Computed values

monoclinic CuBiO₂(010) slab (space group C2/m), 5.4 Å thick layer by HISS -> surface electron affinity 3.02 eV
triclinic KMnSe₂ (space group P-1) by DFT (r2SCAN) (remark: With all its spins parallel, the crystal lies 47 meV per spin above this order in r2SCAN+rVV10, which is far less than in the model. So its spins don't follow the model, and none of these values can be relied on) -> magnetic ordering temperature in the mean-field approximation 796 K, Θ_CW -906 K
HgSe (space group Pmmn) by r2SCAN+rVV10 -> ΔH_f -0.18 eV/atom; vs measured: HgSe (sphalerite, F-43m): formation enthalpy = -59.413 kJ/mol, or -0.30789 eV/atom (298 K)
trigonal ZrMo₂AlN₄ (space group P3m1) by r2SCAN+SOC -> DOS within ~0.2 eV of E_F 0.402 states/eV per atom
tetragonal LiCmSe₂ (space group I4₁/amd) by DFT (r2SCAN) -> calculated smallest direct band-gap energy E_g,dir 2.17 eV
tetragonal BaCa₂LaPd (space group P4/mmm) by DFT (r2SCAN) -> first-neighbor distance r(La–Pd) 2.81 angstrom, first-neighbor distance r(Ca–Pd) 2.97 angstrom, first-neighbor distance r(Ba–Ca) 4.09 angstrom
TaPt3 (space group Pmmn) by DFT (r2SCAN) -> V/N 15.6 Å3/atom; vs measured: volume = 15.39 Å³/atom (diffraction)
orthorhombic La₂Mn₄RhB₄ (space group Fmmm) by PBEsol+SOC -> magnetic moment per atom 0.52 μB per atom